{"compound": "TiTaCrCo", "space_group": "#216", "method": "r2SCAN", "volume [Å^3/atom]": 14}
{"compound": "Ag2CdGeCl6", "space_group": "#146", "method": "r²SCAN with spin–orbit coupling", "spin splitting ΔEVB [meV]": 0.00, "coefficient α of the SOC-induced valence-band spin splitting [eV Å]": 0.08, "magnitude of the conduction-band spin splitting [meV]": 0.00}
{"compound": "SrTiO3", "space_group": "#140", "system": "diffusion of interstitial Co, tetragonal, q=+3, unpaired electrons: 2", "method": "r2SCAN", "remark": "If the spin changes on the way, to 4 unpaired electrons, the barrier in HSE06 could be as low as 1.76 eV", "three-dimensional migration energy [eV]": 1.83}
{"compound": "ordered Hf0.5Ti0.5Al", "space_group": "#139", "system": "(110) surface", "method": "r2SCAN", "surface energy γ [J/m^2]": 2.0}
{"compound": "CaPt5Sb", "space_group": "P-1", "system": "neutral Ca-on-Pt antisite (12-fold site), 42-atom cell, from the pure elements", "method": "MACE-MPA-0 (machine-learned potential)", "defect formation enthalpy ΔHf [eV]": -1.9}
{"compound": "Ni9Pt2Cu", "space_group": "P4/mmm", "method": "r2SCAN", "number of electrons in occupied 3d states per Ni atom": 8.8, "DOS-weighted average of E − EF over occupied Ni 3d states [eV]": -2.15, "number of electrons in occupied 5d states per Pt atom": 9.0, "DOS-weighted average of E − EF over occupied Pt 5d states [eV]": -4.07, "number of electrons in occupied 3d states per Cu atom": 9.7, "DOS-weighted average of E − EF over occupied Cu 3d states [eV]": -3.03}
{"compound": "BaCaZn", "space_group": "#63", "method": "r²SCAN+rVV10", "elastic shear modulus [GPa]": 10.3, "E [GPa]": 25.7, "Poisson's ratio ν": 0.25, "density [g/cm3]": 3.52, "bulk modulus −V(∂P/∂V) [GPa]": 16.3, "elastic anisotropy index Aᵁ": 0.70}
{"compound": "SrMnPu2N4", "space_group": "#63", "method": "r2SCAN", "number of electrons in occupied 2p states per N atom": 4.1, "occupied N 2p band center relative to the valence band maximum [eV]": -3.07}
{"compound": "Ag5SF5", "space_group": "#12", "method": "r2SCAN", "volume-normalised absorption cross-section of a small spherical particle in water over 400–700 nm [μm²/μm³]": 23, "volume-normalised absorption cross-section of a small spherical particle in water over 700–1350 nm [μm²/μm³]": 14}
{"compound": "Fe5RhIr2", "space_group": "#139", "method": "r2SCAN", "site-projected magnetic moment of Rh [μ_B]": 1.12, "site-projected magnetic moment of Ir [μ_B]": 0.91}
{"compound": "CrVMoO7", "space_group": "#2", "method": "HSE06", "largest atomic magnetic moment [μ_B]": 2.39, "magnetisation μ0M [T]": 0.00, "energy gain of the FM state over the most stable alternative spin configuration [meV per magnetic atom]": -5}
{"compound": "Ti3CuO", "space_group": "#63", "method": "r2SCAN", "phonon energy ħω below which 50% of the resistivity ρ(77 K) arises [meV]": 9.3}
{"compound": "Ac2Zr2O7", "space_group": "#227", "method": "r2SCAN", "number of electrons in occupied 6d states per Ac atom": 1.0, "occupied Ac 6d band center relative to the valence band maximum [eV]": -2.15, "number of electrons in occupied 5f states per Ac atom": 0.4, "occupied Ac 5f band center relative to the valence band maximum [eV]": -1.52, "number of electrons in occupied 4d states per Zr atom": 1.7, "occupied Zr 4d band center relative to the valence band maximum [eV]": -2.48}
{"compound": "K4SiO4", "space_group": "#14", "system": "n-type carriers", "method": "r²SCAN with spin–orbit coupling", "maximum PF/τ at room temperature [×10¹⁰ W/(m K² s)]": 2.9, "maximum PF/τ at 600 K [×10¹⁰ W/(m K² s)]": 8.2, "maximum PF/τ at 900 K [×10¹⁰ W/(m K² s)]": 14}
{"compound": "TiFeCo2Ir2Ga2", "space_group": "#115", "method": "r2SCAN", "magnetisation μ0M [T]": 0.66, "spin polarization P at the Fermi energy [%]": 100}
{"compound": "LiCuPtO4", "space_group": "#74", "method": "r²SCAN+U", "ΔEf [eV atom⁻¹]": -1.1}
{"compound": "PtAu2Sn8", "space_group": "#12", "method": "r2SCAN", "elastic shear modulus [GPa]": 16.4, "E [GPa]": 45.3, "Poisson's ratio ν": 0.38, "density [g/cm3]": 9.22, "bulk modulus −V(∂P/∂V) [GPa]": 59.6, "elastic anisotropy index Aᵁ": 4.9}
{"compound": "RuCl2F6", "space_group": "#148", "method": "r2SCAN", "spin polarization around the Fermi energy [%]": 100, "largest on-site spin moment [μ_B]": 1.994}
{"compound": "Sr2Pd3Ge5", "space_group": "#72", "method": "r2SCAN", "volume-normalised absorption cross-section of a small spherical particle in water over 400–700 nm [μm²/μm³]": 24, "volume-normalised absorption cross-section of a small spherical particle in water over 700–1350 nm [μm²/μm³]": 5.4}
{"compound": "spinel Co2SiO4", "method": "HSE06", "calculated smallest direct gap [eV]": 3.63}
{"compound": "CuSiO3", "space_group": "#11", "method": "r²SCAN+U", "largest atomic magnetic moment [μ_B]": 0.72, "magnetisation μ0M [T]": 0.00, "energy gain of the FM state over the most stable alternative spin configuration [meV per magnetic atom]": -3}
{"compound": "Tm10S19", "space_group": "#86", "method": "r2SCAN", "remark": "4f levels left out", "energy above the convex hull [meV atom⁻¹]": 27, "density [g/cm3]": 6.75}
{"compound": "P-3m1 BaMg2Bi2(0001) on R-3 In6WO12(0001)", "method": "r²SCAN+rVV10 with HSE06 band edges", "VBM of BaMg2Bi2 relative to In6WO12 [eV]": 3.69, "CBM of BaMg2Bi2 relative to In6WO12 [eV]": 0.54}
{"compound": "Cs4Bi2CdCl12", "space_group": "#166", "method": "r²SCAN with spin–orbit coupling", "r²SCAN bandgap including SOC [eV]": 2.91, "experiment": "optical gap = 3.33 eV (powder, diffuse reflectance)"}